ordered Ge0.8Si0.2 (space group Cm) | hybrid DFT (HSE06) | theoretical widest gap near the Fermi level: 1.002 eV | theoretical gap between filled and empty levels: 1.002 eV; vs expt.: Ge0.8Si0.2 (diamond, random alloy, Fd-3m): band gap = 0.85 eV (300 K)
ordered GaP0.75Sb0.25 (space group I-42m), neutral Sb vacancy, 32-atom cell | hybrid DFT (HSE06) (remark: doubtful: a hybrid seldom loses a moment, so this one has probably kept a false state from its start) | theoretical widest gap near the Fermi level: 0.583 eV | theoretical gap between filled and empty levels: 0.000 eV | net spin moment of the cell: 0.000 μB | largest spin moment on one atom: 0.000 μB
ordered HfSnS2.5Se1.5 (space group Pm), Cl substitutional on S (site 2 of 5), 1 in 10 | HLE16 | theoretical widest gap near the Fermi level: 1.086 eV | theoretical gap between filled and empty levels: 0.000 eV
WYN3 (space group Pm) | hybrid DFT (HSE06) | theoretical widest gap near the Fermi level: 1.914 eV | theoretical gap between filled and empty levels: 1.914 eV
ordered ZnS0.75Te0.25 (space group P-4m2), neutral O interstitial defect, 32-atom cell | HISS+SOC | theoretical widest gap near the Fermi level: 2.443 eV | theoretical gap between filled and empty levels: 2.443 eV
ZnCd5S3Se3 (space group R3), Bi substitutional on Se (site 3 of 3), 1 in 12 | hybrid DFT (HSE06) (remark: doubtful) | theoretical widest gap near the Fermi level: 0.518 eV | theoretical gap between filled and empty levels: 0.518 eV
ordered BaZr0.5Ti0.5O3 (space group Fm-3m), neutral F interstitial defect, 30-atom cell | r²SCANh | theoretical widest gap near the Fermi level: 2.788 eV | theoretical gap between filled and empty levels: 2.788 eV | net spin moment of the cell: 1 μB | largest spin moment on one atom: 0.593 μB; vs expt.: undoped BaZr0.5Ti0.5O3 (alloy, Pm-3m): band gap = 3.3 eV (diffuse reflectance)
Be2Cl3I (space group Cm), neutral Be vacancy, 36-atom cell | HSE06+D3 | theoretical widest gap near the Fermi level: 3.549 eV | theoretical gap between filled and empty levels: 2.763 eV
CdSr2O3 (space group Immm), neutral O self-interstitial, 30-atom cell | DD-RSH-CAM | theoretical widest gap near the Fermi level: 4.636 eV | theoretical gap between filled and empty levels: 4.636 eV
Ta2TiMgO8 (space group C2), Al substitutional on Ti, 1 in 4 | hybrid DFT (HSE06) | theoretical widest gap near the Fermi level: 3.891 eV | theoretical gap between filled and empty levels: 0.090 eV | net spin moment of the cell: 1 μB | largest spin moment on one atom: 0.250 μB
Al2S2ClBr (space group Cm) | DFT (LDA) | theoretical widest gap near the Fermi level: 3.115 eV | theoretical gap between filled and empty levels: 3.115 eV
orthorhombic AgCNS (space group Pnnm) | hybrid DFT (HSE06) | theoretical widest gap near the Fermi level: 3.447 eV | theoretical gap between filled and empty levels: 3.447 eV; vs expt.: AgCNS (C2/c): band gap = 3.4 eV (powder, nanostructure, diffuse reflectance)
Al6N2P3As (space group Cm), Sb substitutional on N (site 1 of 2), 1 in 6 | hybrid DFT (HSE06) | theoretical widest gap near the Fermi level: 1.005 eV | theoretical gap between filled and empty levels: 1.005 eV
wurtzite-stannite HgCu2SiS4, C substitutional on S (site 3 of 3), 6.25% C | hybrid DFT (HSE06) | theoretical widest gap near the Fermi level: 0.979 eV | theoretical gap between filled and empty levels: 0.828 eV
GaIn2P3 (space group Cm), neutral P vacancy (site 1 of 6), 36-atom cell | hybrid DFT (HSE06) | theoretical widest gap near the Fermi level: 0.737 eV | theoretical gap between filled and empty levels: 0.000 eV
HgZn3Se3Te (space group P3m1), neutral Te vacancy, 32-atom cell | hybrid DFT (HSE06) | theoretical widest gap near the Fermi level: 0.658 eV | theoretical gap between filled and empty levels: 0.658 eV